Computed values

## γ-ZrH (#131), biaxially strained by +1.6% in the (001) plane
DFT-PBEsol results
volume: 12.9 Å³ per atom
experimental value: unstrained ZrH (P42/mmc): volume 13.01 Å³/atom (diffraction)

## Ni2Fe (P2/m), +1.8% shear strain between [010] and [001]
DFT-PBEsol results
net magnetization: 1.28 μB/atom
experimental value: unstrained Ni2Fe (alloy, Fm-3m): saturation moment per atom 1.444 μB (2 K, SQUID)

## sphalerite-type CdSe(100), half a plane of Cd termination above Se, from the bulk band edges
r2SCAN+rVV10 results
valence band maximum below the vacuum level: 5.67 eV
experimental value: CdSe (wurtzite, P63mc): surface ionisation energy 6.5 eV

## SnBi2 (C2/m)
r2SCAN+rVV10 results
intensity reflection coefficient at 450 nm: 95 %
intensity reflection coefficient at 550 nm: 95 %
intensity reflection coefficient at 633 nm: 95 %
intensity reflection coefficient at 650 nm: 95 %

## As2 Cu1 O7 Sc1 (#5), valence-band holes
r2SCAN + SOC results
remark: The undoped crystal's own electrons and holes change the coefficient by 10 μV/K or more up to 10¹⁹ per cm³ at 600 K and up to 10²⁰ at 900 K, and the second set's often at heavier doping and lower temperature too. Those values, of which some even have their sign reversed, hang on the gap, and on giving electrons and holes the same relaxation time. r2SCAN usually makes a gap too narrow. HSE06 gives these bands a gap of 2.11 eV; The holes are so heavy that they may hop rather than move in bands, which the calculation assumes
thermopower S with 1e+18 carriers/cm³ at 300 K: 760 μV/K
thermopower S with 1e+19 carriers/cm³ at 300 K: 562 μV/K
thermopower S with 1e+20 carriers/cm³ at 300 K: 364 μV/K
thermopower S with 1e+21 carriers/cm³ at 300 K: 167 μV/K

## Ca1 O4 Tl2 (#63)
DFT-r2SCAN results
conduction-band density-of-states effective mass: 0.21 mₑ
CB effective density of states at 300 K: 2.5e+18 per cm³
energy difference between the first and second conduction bands: 2.04 eV
hole mass: 1.3 mₑ
hole density-of-states effective mass: 1.3 mₑ
effective density of states for holes at T = 300 K: 3.8e+19 per cm³

## Au1 I4 K1 O12 (#5)
DFT-HSE06 results
calculated band gap Eg: 3.74 eV

## Nb1 Ta2 Te6 (#12)
r2SCAN+rVV10 results
tantalum electric field gradient (Vzz): -13.7 ×10²¹ V/m²
Ta-site field-gradient asymmetry parameter: 0.94
abs(CQ) for Ta: 1050 MHz
highest NQR transition frequency for Ta: 204 MHz
niobium electric field gradient (Vzz): -5.35 ×10²¹ V/m²
Nb-site field-gradient asymmetry parameter: 0.83

## Li2 Mg2 O12 S3 (#60), Li self-interstitial, growth conditions most conducive to defect formation
r2SCAN with HSE06 band edges results
remark: further charges may be stable
formation energy at the VBM for charge state +1: -2.71 eV

## HfPdAg (C2/m)
DFT-r2SCAN results
Im ε_inter at ħω = 0.5 eV: 13
Im ε_inter at ħω = 0.75 eV: 9.9
Im ε_inter at ħω = 1 eV: 16
Im ε_inter at ħω = 1.25 eV: 17
Im ε_inter at ħω = 1.5 eV: 10
Im ε_inter at ħω = 2 eV: 13

## PuOs2 (Fd-3m)
DFT-r2SCAN results
plutonium electric field gradient (Vzz): 0.00 ×10²¹ V/m²

## Ir7 Ni1 Ta4 (#12)
r2SCAN+rVV10+SOC results
density of states within about 0.4 eV of the Fermi energy: 0.528 states/eV per atom